D022 TaNi₃ in I4/mmm, +1.2% isotropic strain within the (100) plane by DFT (r2SCAN) → volume 12.1 Å³ per atom; vs expt.: unstrained TaNi3 (I4/mmm): volume = 12.26 Å³/atom (diffraction)